Computed values

Crystal	Space group	Case	Functional	Remark	Result	experiment
SrRhCuZn	R3m	-	r2SCAN meta-GGA	-	shortest Rh–Zn bond length 2.50 angstrom; shortest Cu–Zn bond length 2.51 angstrom; shortest Sr–Cu bond length 2.94 angstrom	-
Rb2NiBr5	I4mm	-	r²SCAN+U+rVV10	-	conduction-band effective mass parallel to the ab plane 1.1 m0; me* along c 17 m0	-
MgZnMo2N4	P-3m1	-	r²SCAN shifted to the HSE06 gap	-	theoretical onset–gap separation (E_onset − E_gap) 1.28 eV; absorption threshold for vertical transitions at α = 10 μm⁻¹ 2.86 eV; direct contribution to the absorption coefficient at 589 nm 0.00 per μm; limiting efficiency of a 0.5-micrometre-thick solar cell based on the direct absorption spectrum 4.3 %	-
Sr2MnPdO6	R-3	-	r²SCAN+U	-	√⟨u²⟩ per Cartesian component for Sr at 298 K 0.077 angstrom; √⟨u²⟩ per Cartesian component for Mn at 298 K 0.056 angstrom; √⟨u²⟩ per Cartesian component for Pd at 298 K 0.050 angstrom; √⟨u²⟩ per Cartesian component for O at 298 K 0.094 angstrom	-
Cu3P	P-3m1	-	r2SCAN meta-GGA	-	cell volume per atom 12.4 A^3/atom	volume 13.03 Å³/atom (diffraction)
InTaO3	C2/m	-	r2SCAN meta-GGA	-	dE_g/dP -208 meV/GPa; theoretical band-gap deformation potential dE_g/d ln V 5.02 eV; theoretical aV (lowest direct gap) 5.05 eV; bulk modulus 24.1 GPa	-
ZrSnSe4	Imm2	-	r²SCAN+rVV10	-	electron effective mass parallel to the layers 0.27 m0; electron density-of-states effective mass 3.0 m0; electron effective density of states (Nc) at 300 K 1.3e+20 per cm³; gap to the next-higher conduction band 0.46 eV; mh* 0.60 m0; in-plane hole effective mass m*h,∥ 1.0 m0	-
YZr2N3	I4/mmm	-	r2SCAN meta-GGA	-	lowest principal resistivity ρ_min at 300 K (phonon scattering only) 21.14 μΩ-cm	-
LaCuSnSe3	P2_1/m	-	r²SCAN with spin–orbit coupling	The undoped crystal's own electrons and holes change the coefficient by 10 μV/K or more up to 10¹⁸ per cm³ at 900 K, and the second set's often at heavier doping and lower temperature too. Those values hang on the gap, and on giving electrons and holes the same relaxation time. r2SCAN usually makes a gap too narrow	σ/τ (undoped, 600 K) 5.5e-05 ×10¹⁸ per Ω m s; σ/τ (undoped, 900 K) 0.0046 ×10¹⁸ per Ω m s	-
β-Y2Si2O7	C2/m	(111) surface, ending in O over YO	r2SCAN meta-GGA	-	surface energy per unit area 1.36 J m⁻²	-
HfAuZn2	F-43m	-	r2SCAN meta-GGA	-	reflectivity for light of wavelength 450 nm 42 %; reflectivity for light of wavelength 550 nm 47 %; reflectivity for light of wavelength 633 nm 56 %; reflectivity for light of wavelength 650 nm 58 %	-
SrMnF5	C2/c	-	r²SCAN+U	-	F_vib including zero-point energy at 50 K 47 meV per atom; F_vib including zero-point energy at 100 K 44 meV per atom; F_vib including zero-point energy at 200 K 29 meV per atom; F_vib including zero-point energy at 298 K 5 meV per atom; F_vib including zero-point energy at 600 K -108 meV per atom; F_vib including zero-point energy at 1000 K -316 meV per atom	-
Sr2PbO4	Pbam	at 600 K	r2SCAN meta-GGA	-	50% thermal conductivity accumulation frequency 52 cm^-1; 90% thermal conductivity accumulation frequency 153 cm^-1	-
WMo	Cmmm	-	EAM (force field)	-	cell volume per atom 15.8 A^3/atom	-
CaN2Cl2	C2/m	biaxial ε∥ = +1.6%, (001) plane	HSE06+D3	-	length of lattice vector a 7.220 angstrom; length of lattice vector b 4.167 angstrom; lattice constant c 9.076 angstrom; mass per unit volume 1.711 g/cm³; mean nearest-neighbor separation 2.099 angstrom; minimum distance from N to its nearest neighbors 1.102 angstrom	-
Hf6Zn7	R-3m	-	r2SCAN meta-GGA	metallic, and in good metals electrons carry most of the heat	B/G ratio 1.71; longitudinal wave speed cL 4.32 km/s; transverse speed of sound 2.47 km/s; Debye velocity 2.75 km/s; Debye temperature (ΘD) 317 K; amorphous limit of the lattice thermal conductivity 0.77 W/m-K	-
La2CrSbO7	Imma	-	r²SCAN+U	-	elastic shear modulus 89.9 GPa; tensile modulus 230 GPa; Poisson's ratio ν 0.28; mass per unit volume 6.39 g/cm³; bulk modulus 175 GPa; universal anisotropy factor AU 0.07	-
Zn2MnI6	P-31m	-	rVV10	without LO-TO splitting	highest-frequency Γ mode without LO–TO splitting 157 cm^-1	-
Zr3TaCr8	R3m	-	r2SCAN meta-GGA	-	near-Fermi-level density of states (DOS, window half-width ≈ 0.4 eV) 0.640 states/eV per atom	-
La2AlBr3	P-3m1	-	r2SCAN meta-GGA	-	ρλ figure of merit 37.7 10⁻¹⁶ Ω m²; resistivity times electron mean free path along the axis where the product is smallest 25.2 10⁻¹⁶ Ω m²; transport spin polarization (negative if minority spins dominate) 14 %	-
Ba3(PO4)2	R-3m	(01-15) surface, ending in 3 O over O, from the bulk band edges	HSE06 hybrid DFT	-	VBM depth below vacuum 7.21 eV	-
CaCdPb	P-62m	(20-21) slab	r2SCAN meta-GGA	-	surface energy per unit area 0.65 J m⁻²	-
PuSn2Sb	P4/mmm	-	r²SCAN+rVV10	-	average Bader volume per Pu atom 22.0 Å3; average Bader volume per Sn atom 25.6 Å3; average Bader volume per Sb atom 28.1 Å3	-
zinc-blende CdTe	-	diffusion of interstitial Mg, charge state +2	RPA+ on HSE06's orbitals	this method missed its lab check	energy barrier for migration in three dimensions 0.63 eV	-
La4Pd3Ga	Pmm2	(011) slab, La termination above Pd, Pd, La and La	r2SCAN meta-GGA	-	work function 3.19 eV	-
Ca8Ga2Sn	C2/m	-	r2SCAN meta-GGA	-	ΔHf -0.41 eV per atom	-
Cu2MgGaS4	I-42m	-	r2SCAN meta-GGA	-	d ln M/d ln V 5.71; bulk modulus 76.8 GPa	-
K-phase YSiO2N	C2/c	N vacancy defect, 8f lattice site located at 0.1, 0.34, 0.12	DD-RSH-CAM	By its imaginary polar vibration the perfect crystal would distort at 0 K, and these numbers are for the undistorted form	E(3+/+) - E_VBM 2.28 eV; E_CBM - E(3+/+) 4.83 eV; E(+/-) - E_VBM 5.69 eV; E_CBM - E(+/-) 1.42 eV	-
Cu3CoS4	P-43m	-	r2SCAN meta-GGA	-	3d orbital population per Cu atom (occupied states) 9.5; DOS-weighted average of E − EF over occupied Cu 3d states -2.82 eV; 3d orbital population per Co atom (occupied states) 7.5; DOS-weighted average of E − EF over occupied Co 3d states -3.47 eV; 3p orbital population per S atom (occupied states) 4.7; DOS-weighted average of E − EF over occupied S 3p states -3.65 eV	-
La2Ni4PtAs3	P-4m2	-	r2SCAN meta-GGA	-	maximum ρλ over the transport axes 28.3 ×10⁻¹⁶ Ω m²	-
Ge2Sb2Se5	P-3m1	-	r²SCAN+rVV10	-	absolute value of the nuclear quadrupole coupling constant of antimony 20.4 MHz; max. NQR freq. (Sb) 6.13 MHz	-
Zr3Cu4Si4	Immm	-	r2SCAN meta-GGA	-	mass per unit volume 6.51 g/cm³; energy above the convex hull of competing phases -7 meV per atom; atomization energy per atom 5.28 eV per atom; density of states at the Fermi energy 0.43 per eV per atom	-